Computed values

crystal, space group, case, theory, remark, result, expt.
B2 RhY, #221, -, GGA-PBEsol, -, formation energy -0.81 eV per atom, "formation enthalpy = -152.2 kJ/mol (powder, direct synthesis calorimetry at 1473 K)"
AlVO4, #2, -, r²SCAN, -, formation energy -2.86 eV per atom, -
ordered In0.25Al0.75P, #121, -, GFN1-xTB (tight binding), -, volume 22.6 Å³ per atom, -
LaAg5, F-43m, -, anisotropic Eliashberg theory in PBEsol, -, superconducting temperature by anisotropic Eliashberg theory 0.0 K, -
MgCu2Al, Fm-3m, -, GGA-PBE, -, shear modulus 45.4 GPa; Young's modulus 118 GPa, -
SrPtN, #131, -, r²SCAN, -, width of the hyperbolic range of photon energy 1.23 eV; chroma C* 20; lightness L* 66; redness a* 11; yellowness b* 16; least plasma energy over polarisations 1.07 eV, -
LuScF6, #225, -, DD-r2SCANH with spin-orbit coupling, -, excess of the least direct gap over the band gap by DD-r2SCANH 0.00 eV, -
LuPdP, Pnma, -, r²SCAN, -, bulk modulus 133 GPa, -
InTiAsO6, P312, pH: 7, "a Pourbaix diagram (r2SCAN, with tabulated energies of ions and oxides)", -, "driving force to decompose in water at pH 7 and 1.23 V 0.07 eV per atom; share of its atoms other than O and H that dissolve or leave as gas at pH 7 and 1.23 V 0.0 %; volume of the solids with oxygen that it turns into at pH 7 and 1.23 V, over its own 1.7", -
BaAl2H2, #164, -, r²SCAN, -, volume 18.7 Å³ per atom, -
Zr5NiSb3, #193, -, r²SCAN, -, magnetic moment 0.00 μB per atom, -
Ta2NiS5, #63, "sheet, 2-layer-thick film", PBE+D3(BJ), -, cleavage energy 0.48 J/m², -
Pb(OH)Br, #62, -, r2SCAN+rVV10, -, density 6.75 g/cm³; energy above competing phases -42 meV/atom; cohesive energy 3.64 eV/atom, "density = 6.721 g/cm³ (rhombic (laurionite-type, bromolaurionite), single crystal, 292 K, printed as specific gravity)"
KLiSe, P4/nmm, -0.75% biaxial strain in the (110) plane, GGA-PBEsol, -, strain normal to the (110) plane 0.378 %, -
BaPdH2, P42/mmc, -, r²SCAN, -, density 6.60 g/cm³; energy above competing phases 73 meV/atom; cohesive energy 3.23 eV/atom; states at Fermi level 0.47 per eV per atom, -
AlB2, #191, -, PET-OMAD-S (machine-learned potential), -, shear modulus (Hill average) 104.8 GPa; Young's modulus (Hill average) 264.5 GPa; elastic constant C11 564.4 GPa; elastic constant C12 97.28 GPa; elastic constant C13 -0.44 GPa; elastic constant C33 394.0 GPa, Young's modulus = 500 GPa (platelet)
NbTa2C3, #164, -, PET-OMat-S (machine-learned potential), -, shear modulus (Hill average) 174.0 GPa; Young's modulus (Hill average) 438.4 GPa; elastic constant C11 523.7 GPa; elastic constant C12 176.5 GPa; elastic constant C13 213.1 GPa; elastic constant C33 486.7 GPa, -
Sr2ZnAs2, #139, -, r²SCAN, -, hole mass (harmonic mean over directions) 0.389 m_e, -
HfSe2S, #11, -, r2SCAN+rVV10, -, density 6.78 g/cm³; energy above competing phases 43 meV/atom; cohesive energy 5.02 eV/atom, -
Pd2NiF6, #64, -, PBE+U, -, magnetic moment 0.22 μB per atom, -
cubic InP, #216, under uniaxial strain of +2% in the [111] direction, PET-OMat-S+D3(BJ) (machine-learned potential), -, volume 25.8 Å³ per atom, unstrained InP (F-43m): volume = 25.41 Å³/atom (diffraction)
Mo3ReS8, #187, "-4.5% uniaxial deformation along [1-100], cell otherwise fixed", PBE+D3(BJ), -, "density of states within about 0.4 eV of the Fermi level 0.228 states/eV per atom; energy relative to the unstrained cell 23.62 meV/atom; uniaxial stress, positive in tension -10.51 GPa", -
LaI3, Cmcm, -, r²SCAN, -, magnetic moment 0.00 μB per atom, -
Sr3LaP3, R3c, -, r²SCAN, -, magnetic moment 0.00 μB per atom, -
Zr3Cu4Ge4, #71, -, r²SCAN, -, volume 15.7 Å³ per atom, -
ordered PbTe0.75Se0.25, #221, -, GGA-PBE, -, shear modulus (Hill average) 24.36 GPa; Young's modulus (Hill average) 60.86 GPa; Poisson's ratio (Hill average) 0.249; longitudinal speed of sound in a polycrystal 3.046 km/s; transverse speed of sound in a polycrystal 1.761 km/s; elastic Debye temperature 179.5 K, -
Cs2CeF6, #164, -, r²SCAN, without LO-TO splitting, highest zone-center phonon 507 cm⁻¹, -
SmZn3, #194, -, GGA-PBE, 4f moments left out, magnetic moment 0.00 μB per atom, -
C15 YPt2, -, in the unit cell of YIr2, r²SCAN, -, "density of states within about 0.2 eV of the Fermi level 0.470 states/eV per atom; Drude plasma energy (mean over directions) 3.767 eV; resistivity times mean free path, ρλ (mean over directions) 18.04 10⁻¹⁶ Ω m²", -
LuAlGeO5, #55, -, "r2SCAN, averaged at 300 K", -, mean hole mass 4.21 mₑ, -
LuCo4B, #191, "double counting: fixed, kelvin: 600", "PBEsol+DMFT at 600 K with a fixed double counting, paramagnetic", -, "paramagnet's gap by DMFT 0.0 eV; mass enhancement by DMFT 2.0; electronic heat capacity coefficient γ by DMFT, per formula unit 51.7 mJ/(mol K²); paramagnet's largest lasting local moment along one axis by DMFT 0.9 μB; largest instantaneous local moment along one axis by DMFT 1.63 μB", -
RbBiS2, R-3m, -, DD-r2SCANH with spin-orbit coupling, -, excess of the least direct gap over the band gap by DD-r2SCANH 0.37 eV, -